Computed values

## Li2CN2 in I4/mmm, -1% biaxial strain in the (001) plane
PET-OMat-S (machine-learned potential) results
cell volume per atom: 11.8 Å³/atom
lab value: unstrained Li2CN2 (I4/mmm): volume 11.78 Å³/atom (diffraction)